When an As-for-Se substitution (As$_\text{Se}$) (next to 3 Al) in ZnAl$_2$Se$_4$ (zinc aluminum selenide) (space group Ama2) (doped with 12.5% arsenic) is calculated with revPBE+D3(BJ) (remark: doubtful), the total magnetic moment per cell is 0.291 μ_B and the maximum local spin moment is 0.090 μ_B.
When Pd$_2$GeSi (space group Pmm2) is calculated with MACE-MPA-0 (machine-learned potential), the V/N is 15 Å3/atom.
We ran r2SCAN+U on LiVBO$_4$ (space group Cmcm) and found that its density is 3.79 g cm⁻³ and its energy relative to competing phases is 71 meV per atom.
We ran PBE+D3 on hcp Mg (space group P63/mmc) (+1.5% biaxial strain in the (0001) plane) (remark: without LO-TO splitting) and found that its ω$_{max}$(Γ) is 259 cm⁻¹. In the lab, unstrained Mg (hcp, P63/mmc) shows a highest zone-centre phonon of 7.23 THz (290 K, Γ3+ mode, from force-constant fit to measured phonon data).
We ran r2SCAN on cubic Laves phase CaRh$_2$ and found that its V/N is 18 Å3/atom.
We ran PBEsol on magnesite (magnesium carbonate) ((0001) biaxial strain, ε = +0.5%) and found that its lowest q = 0 optical phonon frequency ν$_{opt}$ (minus sign if imaginary) is 212.8 cm⁻¹, its Tr(κ$_L$)/3 at 300 K is 15.53 W m-1 K-1, its basal-plane (⊥ c) lattice thermal conductivity at T = 300 K is 15.62 W m-1 K-1, its lattice thermal conductivity in the c direction at 300 K is 15.35 W m-1 K-1 and its Tr(κ$_L$)/3 at 300 K with zero isotopic mass variance is 15.89 W m-1 K-1. Measurements on unstrained MgCO3 (R-3c) find a thermal conductivity of 7.32 W/(m K) (polycrystal, 99% dense, 308 K, steady state). Measurements on unstrained MgCO3 (magnesite, R-3c) find a thermal conductivity of 5.83 W/(m K) (polycrystal, 298 K) and a thermal conductivity of 5.83 W/(m K) (polycrystal, 298 K, average over crystal orientations).
When CaMn$_2$TeCl$_4$ (space group P$\bar{3}$m1) is calculated with PBE+U, the net magnetization is 0.0 Bohr magnetons per atom.
When the copper beryllium iodide Cu$_5$Be$_2$I$_9$ (space group P1) is calculated with r2SCAN+rVV10, the density is 5.44 g cm⁻³, the energy relative to competing phases is 25 meV per atom and the cohesion energy is 2.93 eV/atom.
When GeSiC$_2$ (space group P$\bar{4}$m2) ((100) biaxial strain, ε = +2%) is calculated with GW (G0W0@PBEsol), the calculated E$_g$ (direct) is 2.436 eV.
When the indium gallium phosphide InGaP$_2$ (space group P3m1) (ε = -3% along [1$\bar{1}$00], all other strain components zero) is calculated with PBE, the energy difference ΔE with respect to the unstrained lattice is 8.549 meV per atom and the uniaxial stress σ (positive in tension) is -3.852 GPa.
We ran r2SCAN on the Eu-Ga-Al compound EuGa$_2$Al$_2$ (space group I4/mmm) and found that its net magnetization is 1.4 Bohr magnetons per atom. When it is measured, the saturation moment per atom is 1.4 μB (tetragonal ordered BaAl4-type, Al on 4d and Ga on 4e, single crystal, 1.8 K, magnetisation isotherms up to 7 T).
We ran r2SCAN on KVO$_3$·H$_2$O (space group Pnma) and found that its V/N is 13 Å3/atom.
When Tl2O (space group P-3m1) is calculated with r2SCAN+rVV10, the static dielectric constant ε$_0$ is 27.
When the barium calcium hafnium oxide Ba$_2$CaHf$_3$O$_9$ (space group Cmmm) is calculated with r2SCAN (remark: doubtful), the direction-averaged hole mass m$_h$ (harmonic mean) is 1.297 mₑ.
We ran r2SCAN on Ca$_3$Tb$_2$Si$_3$O$_{12}$ (space group Ia$\bar{3}$d) and found that its density is 4.77 g cm⁻³ and its energy relative to competing phases is 30 meV per atom.
When 3R-copper indium oxide is calculated with PBE, the lowest q = 0 optical phonon frequency ν$_{opt}$ (minus sign if imaginary) is 122.0 cm⁻¹.
We ran r2SCAN+rVV10, averaged at 300 K on LiBiO2 (space group P21/m) and found that its direction-averaged hole mass is 0.61 mₑ.
We ran r2SCAN+rVV10 on HoZrSb (space group I4/mmm) and found that its density is 8.44 g cm⁻³, its energy relative to competing phases is -17 meV per atom and its density of states at the Fermi energy is 0.96 per eV per atom.
We ran DD-r2SCANH with spin-orbit coupling on TlCl (thallium chloride) (space group Cmcm) and found that its calculated electronic band gap is 3.5 eV. Measurements on TlCl (Pm-3m) find a band gap of 3.2 eV (single crystal, luminescence excitation spectra).
When RbBiHgF6 (space group P-6) is calculated with r2SCAN, the V/N is 15 Å3/atom.
When the thallium manganese selenide Tl$_2$Mn$_3$Se$_4$ (space group Cm) is calculated with r2SCAN+rVV10, the enthalpy of formation is -0.8 eV/atom.
We ran r2SCAN on Y$_3$AsS$_3$ (space group R3c) and found that its calculated lowest direct bandgap is 1.04 eV.
When CsCO (space group I4/mmm) is calculated with r2SCAN, the net magnetization is 0.0 Bohr magnetons per atom.
We ran r2SCAN on LaRh2Be2 (space group I4/mmm) (no spin) and found that its enthalpy of formation is -0.6 eV/atom.